{"compound": "Zr2TcH6", "space_group": "I4/mmm", "method": "DFT-r2SCAN", "volume [Å³/atom]": 8.2}
{"compound": "B3 AlAs", "method": "GFN1-xTB (tight binding)", "volume [Å³/atom]": 21.7, "measured": "volume = 22.67 Å³/atom (diffraction)"}
{"compound": "VI2", "space_group": "Pnnm", "method": "DFT-r2SCAN", "volume [Å³/atom]": 31.8}
{"compound": "Al2As2InSb", "space_group": "I-4m2", "method": "PET-OMAD-S+D3(BJ) (machine-learned potential)", "volume [Å³/atom]": 25.8}
{"compound": "PbSnS2", "space_group": "R-3m", "method": "DFT (LDA)", "volume [Å³/atom]": 24.4}
{"compound": "Be2Te2Zr7", "space_group": "C2/m", "system": "no spin", "method": "DFT-r2SCAN", "volume [Å³/atom]": 20.6}
{"compound": "BNiV", "space_group": "Pnma", "method": "DFT-r2SCAN", "volume [Å³/atom]": 9.4}
{"compound": "HgISb", "space_group": "Imma", "method": "DFT-r2SCAN", "volume [Å³/atom]": 34.8}